Simulation summary

| formula | space group | system | measured | functional | remark | result |
|---|---|---|---|---|---|---|
| Hf2NbVN4 | Cm | - | - | PBEsol+DMFT | - | γ_el 7.616 mJ/(mol K²) |
| Ti2CrTe6 | C2/m, no. 12 | - | - | r2SCAN+rVV10 | - | energy above hull (E_hull) 3 meV atom⁻¹; cohesive energy per atom 3.86 eV/atom; D(E_F) 0.25 per eV per atom; bare electronic specific heat coefficient γ 5.31 mJ/(mol K²); density 6.24 g/cc; DFT+SOC formation energy -0.678 eV/atom |
| FeCu4Li3O8 | C2/m, no. 12 | - | - | r2SCAN+U | - | energy above hull (E_hull) 53 meV atom⁻¹; D(E_F) 0.25 per eV per atom; bare electronic specific heat coefficient γ 9.4 mJ/(mol K²); density 5.31 g/cc |
| BaMgPF | P4/nmm | - | - | GGA-PBEsol | - | min. optical phonon freq. at Γ (imag. as negative) 79.38 cm⁻¹; isotropically averaged linear thermal expansion coefficient (TEC) at 300 K 14.96 10⁻⁶/K; thermodynamic Grüneisen parameter γ_th at 300 K 1.306; isobaric heat capacity C_p at T = 300 K 93.00 J/(mol K); entropy at 298.15 K 120.12 J/(mol K) |
| Sc4IrCu2Ga | R-3m | - | - | r²SCAN | - | energy above hull (E_hull) 0.0 meV atom⁻¹; cohesive energy per atom 4.86 eV/atom; D(E_F) 0.55 per eV per atom; bare electronic specific heat coefficient γ 10.48 mJ/(mol K²); density 6.82 g/cc; DFT+SOC formation energy -0.628 eV/atom |
| CuAl with Ga on 5 of 10 Al sites | - | - | - | r²SCAN | - | relative formation volume -5.06 %; formation energy (E_form) -0.171 eV/atom; energy above competing phases 0.0046 eV/atom |
| V2MoCr | Fm-3m | - | - | PBEsol+DMFT | - | γ_el 8.508 mJ/(mol K²) |
| Pb2Li6O7 | P-1, no. 2 | - | - | r²SCAN | - | entropy of lattice vibrations at 50 K 21 J/(mol K); entropy of lattice vibrations at 100 K 70 J/(mol K); entropy of lattice vibrations at 200 K 186 J/(mol K); entropy of lattice vibrations at 298 K 291 J/(mol K); entropy of lattice vibrations at 600 K 518 J/(mol K); entropy of lattice vibrations at 1000 K 702 J/(mol K) |
| CuSr2Si2O7 | P-421m, no. 113 | - | - | r²SCAN | - | entropy of lattice vibrations at 50 K 25 J/(mol K); entropy of lattice vibrations at 100 K 77 J/(mol K); entropy of lattice vibrations at 200 K 174 J/(mol K); entropy of lattice vibrations at 298 K 252 J/(mol K); entropy of lattice vibrations at 600 K 424 J/(mol K); entropy of lattice vibrations at 1000 K 565 J/(mol K) |
| Pt4Nb9Ge | I4/mcm, no. 140 | - | - | r²SCAN | - | energy above hull (E_hull) 18 meV atom⁻¹; cohesive energy per atom 6.58 eV/atom; D(E_F) 0.79 per eV per atom; bare electronic specific heat coefficient γ 26.0 mJ/(mol K²); density 11.82 g/cc; DFT+SOC formation energy -0.546 eV/atom |
| (SiO2)0.77(MgO)0.23 glass | - | - | - | r2SCAN+rVV10 | a learned potential made the glass | vibrational entropy S_vib at 300 K 1.76 k_B per atom; energy of zero-point motion 99.1 meV atom⁻¹ |
| PdPtFeTe6 | P312 | - | - | PBEsol+DMFT | - | γ_el 17.181 mJ/(mol K²) |
| Pt-doped AuAl (Pt on 4/12 Au sites) | - | - | - | r²SCAN | - | relative formation volume 2.00 %; formation energy (E_form) -0.632 eV/atom; energy above competing phases 0.033 eV/atom |
| C4H6ClLiO6 | P-1, no. 2 | - | - | r2SCAN+rVV10 | - | entropy of lattice vibrations at 50 K 38 J/(mol K); entropy of lattice vibrations at 100 K 90 J/(mol K); entropy of lattice vibrations at 200 K 171 J/(mol K); entropy of lattice vibrations at 298 K 238 J/(mol K); entropy of lattice vibrations at 600 K 412 J/(mol K); entropy of lattice vibrations at 1000 K 583 J/(mol K) |
| SrV2O4 | P21/c | element: Sr | - | a learned potential, harmonic, at constant volume, without any electrons' part, on a structure that the potential relaxed and DFT didn't | - | harmonic heat capacity at 298 K by a learned potential 135.1 J/(mol K) |
| Mg4Al3Cr4SbS16 | P2/m | element: Sb | - | r2SCAN, harmonic, at constant volume | - | C_V(298 K) from r2SCAN harmonic phonons 610 J/(mol K) |
| RhNi3S6 | R3, no. 146 | - | - | r²SCAN | - | energy above hull (E_hull) 76 meV atom⁻¹; cohesive energy per atom 4.15 eV/atom; D(E_F) 0.24 per eV per atom; bare electronic specific heat coefficient γ 5.8 mJ/(mol K²); density 5.08 g/cc |
| YTe2 | C2/m, no. 12 | - | - | r2SCAN+rVV10 | - | energy above hull (E_hull) 47 meV atom⁻¹; cohesive energy per atom 4.49 eV/atom; D(E_F) 0.10 per eV per atom; bare electronic specific heat coefficient γ 0.75 mJ/(mol K²); density 6.38 g/cc; DFT+SOC formation energy -1.364 eV/atom |
| Zn4AuMn | P6/mmm, no. 191 | - | - | r²SCAN | - | energy above hull (E_hull) 36 meV atom⁻¹; cohesive energy per atom 2.22 eV/atom; D(E_F) 0.25 per eV per atom; bare electronic specific heat coefficient γ 3.60 mJ/(mol K²); density 9.71 g/cc; DFT+SOC formation energy -0.141 eV/atom |
| IrSb2 | P21/c, no. 14 | - | - | r²SCAN | - | entropy of lattice vibrations at 50 K 9.6 J/(mol K); entropy of lattice vibrations at 100 K 35.1 J/(mol K); entropy of lattice vibrations at 200 K 77.1 J/(mol K); entropy of lattice vibrations at 298 K 104.7 J/(mol K); entropy of lattice vibrations at 600 K 155.7 J/(mol K); entropy of lattice vibrations at 1000 K 193.8 J/(mol K) |
| NiPdCo2Sn4 | Amm2, no. 38 | - | - | PBEsol+DMFT | - | γ_el 16.840 mJ/(mol K²) |
| Pt5Pd2Si3 | Cmc21, no. 36 | - | - | r²SCAN | - | energy above hull (E_hull) 58 meV atom⁻¹; cohesive energy per atom 5.71 eV/atom; D(E_F) 0.38 per eV per atom; bare electronic specific heat coefficient γ 9.0 mJ/(mol K²); density 14.3 g/cc; DFT+SOC formation energy -0.619 eV/atom |
| SnCdCu2Te2Se2 | Fmm2, no. 42 | - | - | r2SCAN+rVV10 | - | entropy of lattice vibrations at 50 K 60.8 J/(mol K); entropy of lattice vibrations at 100 K 143.2 J/(mol K); entropy of lattice vibrations at 200 K 261.6 J/(mol K); entropy of lattice vibrations at 298 K 336.8 J/(mol K); entropy of lattice vibrations at 600 K 473.6 J/(mol K); entropy of lattice vibrations at 1000 K 575.2 J/(mol K) |
| Zn8Rh4Mg | I4/mmm, no. 139 | - | - | r²SCAN | - | energy above hull (E_hull) 67 meV atom⁻¹; cohesive energy per atom 3.07 eV/atom; D(E_F) 0.29 per eV per atom; bare electronic specific heat coefficient γ 8.8 mJ/(mol K²); density 8.06 g/cc |
| ordered BeGe0.5Si0.5P2 | I-4, no. 82 | - | - | a learned potential, harmonic, at constant volume, without any electrons' part, on a structure that the potential relaxed and DFT didn't | - | harmonic heat capacity at 298 K by a learned potential 75.6 J/(mol K) |
| NiCa2N2 | I4/mmm, no. 139 | - | - | r²SCAN | - | isochoric heat capacity C_V at T = 50 K 13.5 J/(mol K); isochoric heat capacity C_V at T = 100 K 48.5 J/(mol K); isochoric heat capacity C_V at T = 200 K 86.5 J/(mol K); isochoric heat capacity C_V at T = 298 K 102.0 J/(mol K); isochoric heat capacity C_V at T = 600 K 117.5 J/(mol K); isochoric heat capacity C_V at T = 1000 K 122.0 J/(mol K) |
| Al2Zn3SeS5 | R3, no. 146 | - | - | r²SCAN | - | isochoric heat capacity C_V at T = 50 K 60 J/(mol K); isochoric heat capacity C_V at T = 100 K 133 J/(mol K); isochoric heat capacity C_V at T = 200 K 212 J/(mol K); isochoric heat capacity C_V at T = 298 K 242 J/(mol K); isochoric heat capacity C_V at T = 600 K 265 J/(mol K); isochoric heat capacity C_V at T = 1000 K 271 J/(mol K) |
| Fe65B22P13 glass (at.%) | - | - | - | r²SCAN | a learned potential made the glass | vibrational entropy S_vib at 300 K 2.81 k_B per atom; energy of zero-point motion 52.9 meV atom⁻¹ |
| MnRb2F5 | P4/mmm, no. 123 | - | - | r2SCAN+U | - | entropy of lattice vibrations at 50 K 40.8 J/(mol K); entropy of lattice vibrations at 100 K 100.8 J/(mol K); entropy of lattice vibrations at 200 K 194.4 J/(mol K); entropy of lattice vibrations at 298 K 260.8 J/(mol K); entropy of lattice vibrations at 600 K 390.4 J/(mol K); entropy of lattice vibrations at 1000 K 490.4 J/(mol K) |
| NiP2 | Pnnm, no. 58 | - | NiP2 (C2/c): standard entropy = 73.3 J/(mol K) (298 K); NiP2 (cubic pyrite type, Pa-3): heat capacity = 66.96 J/(mol K) (ceramic, 303.64 K, calorimetry with 4He cooling) | r²SCAN | - | min. optical phonon freq. at Γ (imag. as negative) 174.4 cm⁻¹; isotropically averaged linear thermal expansion coefficient (TEC) at 300 K 7.286 10⁻⁶/K; thermodynamic Grüneisen parameter γ_th at 300 K 1.315; isobaric heat capacity C_p at T = 300 K 63.00 J/(mol K); entropy at 298.15 K 57.48 J/(mol K) |
| VTa4S8 | P63/mmc, no. 194 | - | - | r²SCAN | - | energy above hull (E_hull) 0.0 meV atom⁻¹; cohesive energy per atom 5.95 eV/atom; D(E_F) 0.32 per eV per atom; bare electronic specific heat coefficient γ 9.9 mJ/(mol K²); density 7.29 g/cc; DFT+SOC formation energy -1.321 eV/atom |
| Mo5Si2 | C2/c, no. 15 | - | - | PET-MAD, harmonic, at constant volume, on a structure that the potential relaxed and DFT didn't | - | harmonic heat capacity at 298 K by a learned potential 156.8 J/(mol K) |